Calculated properties

compound, symmetry, system, experimental value, theory, result
columbite-type tin(IV) oxide, -, (001) in-plane biaxial strain of +1.6%, unstrained SnO2 (P42/mnm): volume = 11.92 Å³/atom (diffraction), DFT-LDA, V/N 12 Å^3/atom
La2Pt3CuSb4, P-4m2, -, -, r2SCAN meta-GGA, imaginary part of the interband dielectric function at 0.5 eV 75; imaginary part of the interband dielectric function at 0.75 eV 49; imaginary part of the interband dielectric function at 1 eV 23; imaginary part of the interband dielectric function at 1.25 eV 18; imaginary part of the interband dielectric function at 1.5 eV 15; imaginary part of the interband dielectric function at 2 eV 19